First-principles data

We ran r2SCAN+rVV10 on a hexagonal C(0001)/CuAl(11-2) junction and found that its ideal work of separation is 0.407 J m-2, its shortest film–substrate distance is 2.44 Å and its V_CPD is -0.170 eV. We ran r2SCAN meta-GGA on Ni4Sc3P4 (No. 71) and found that its real part of the relative permittivity at 633 nm is 7.9 and its imaginary dielectric function ε2(633 nm) is 20. When PSe (No. 12) (600 K) is calculated with r2SCAN+rVV10, the median speed of heat-carrying phonons along the highest-κ direction is 2.4 km/s and the τ_median of heat carriers along the axis of largest κ is 3.1 ps. We ran r2SCAN + SOC on conduction-band electrons in ordered Ga1.5Al0.5O3 (No. 148) and found that its Seebeck coefficient (1e+18 cm⁻³ doping, 300 K) is -337 uV/K, its Seebeck coefficient (1e+19 cm⁻³ doping, 300 K) is -155 uV/K and its Seebeck coefficient (1e+20 cm⁻³ doping, 300 K) is -43 uV/K. When cobalt dissolved at low concentration in pyrite-type platinum dibismuthide (No. 205) is calculated with r2SCAN+rVV10 (remark: it replaces Pt; with a chemical potential of -0.8 eV for the replaced atom), the dissolution energy from the elemental solute is 0.85 eV. As measured, AlMoB (Cmcm) has a resistivity of 34.4 μΩ cm (ceramic, hot-pressed, up to 96.7% dense). When AlMoB MAB phase is calculated with r2SCAN meta-GGA, the electrical resistivity along the a axis at 300 K is 12 μΩ-cm, the b-axis resistivity at 300 K is 80 μΩ-cm and the ρc(300 K) is 24 μΩ-cm. We ran r2SCAN meta-GGA on LiLuSTe (P3m1) and found that its lowest optical-branch frequency at the BZ center (negative for an imaginary mode) is 87.86 1/cm. When Sc2AsTe (R3m) is calculated with r2SCAN meta-GGA, the cell volume per atom is 23.0 Å³/atom. We ran r2SCAN meta-GGA on Co5Mn (No. 189) and found that its crystal density is 8.60 g/cm3. We ran r2SCAN meta-GGA on PdS2F (No. 20) and found that its lowest optical-branch frequency at the BZ center (negative for an imaginary mode) is 107.6 1/cm. When CdFr2Br2Cl2 (No. 139) is calculated with r2SCAN+rVV10, the electron band mass is 0.46 m_e. When AuNiO2 (No. 166) is calculated with r2SCAN+U, the volume-normalized absorption cross section of a small nanosphere in water (400–700 nm) is 12 μm²/μm³ and the volume-normalized absorption cross section of a small nanosphere in water (700–1350 nm) is 25 μm²/μm³. When an AuSn(0001)/CuAlS2(110) junction is calculated with r2SCAN+rVV10, the shortest film–substrate distance is 2.44 Å and the interface dipole potential is -0.814 eV. When Y3Ga5O12 garnet (pH: 7) is calculated with a Pourbaix diagram (r2SCAN, with tabulated energies of ions and oxides), the Pourbaix decomposition energy at pH 7 and 1.23 V is 0.01 eV atom⁻¹, the fraction of atoms, not counting oxygen and hydrogen, that pass into solution or the gas phase at pH 7 and a potential of 1.23 V is 38 % and the V(O-containing solid products)/V(parent) at pH 7, E = 1.23 V is 0.6. We ran r2SCAN meta-GGA on Ni4MgSr2Ge3 (No. 115) and found that its partial DOS of Sr 4d states at EF per eV and Sr atom is 0.49, its partial DOS of Ni 3d states at EF per eV and Ni atom is 0.71, its partial DOS of Ge 4s states at EF per eV and Ge atom is 0.038 and its partial DOS of Ge 4p states at EF per eV and Ge atom is 0.64. When IrSc2Ge2 (No. 12) is calculated with r2SCAN meta-GGA, the reflectivity for light of wavelength 450 nm is 45 %, the reflectivity for light of wavelength 550 nm is 50 %, the reflectivity for light of wavelength 633 nm is 48 % and the reflectivity for light of wavelength 650 nm is 47 %. When ordered ZnS0.25Se0.25Te0.5 (No. 160) is calculated with HSE06 hybrid DFT, the calculated lowest direct band-gap energy E_dir is 1.398 eV. When Ag2CdSnBr6 (R3) is calculated with r2SCAN+rVV10, the Bader volume averaged over Ag sites is 20.1 Å^3, the Bader volume averaged over Cd sites is 17.2 Å^3, the Bader volume averaged over Sn sites is 23.3 Å^3 and the Bader volume averaged over Br sites is 34.2 Å^3. When the (131) surface of LaNiGa2 (Cmmm) (ending in Ni over Ga) is calculated with r2SCAN meta-GGA, the vacuum work function is 3.44 eV. We ran PET-OMAD-S (machine-learned potential) on Al3Ga2InAs4Sb2 (No. 8) ([100] axis strained uniaxially by +3%) and found that its lowest optical-branch frequency at the BZ center (negative for an imaginary mode) is 41.30 1/cm. When the (10-12) surface of Hf2ScN3 (No. 164) is calculated with r2SCAN meta-GGA, the E_ads(H) from r2SCAN is -0.65 eV. When the (010) surface of Al2MoTi (No. 44) (slab thickness = 6.3 Å) is calculated with r2SCAN meta-GGA, the vacuum work function is 4.37 eV. When ZrSr6Se8 (No. 225) is calculated with DFT (PBEsol), the static εr is 12.7. When FeLa3C3 (No. 63) is calculated with r2SCAN meta-GGA (remark: doubtful), the lowest optical-branch frequency at the BZ center (negative for an imaginary mode) is 80.02 1/cm.